| compound | space group | case | functional | volume [Å³ per atom] | observed |
|---|---|---|---|---|---|
| NiAs-type NbS | P63/mmc | +2% uniaxial strain along [1-100] | LDA | 15.1 | unstrained NbS (P63/mmc): volume 15.42 Å³/atom (diffraction) |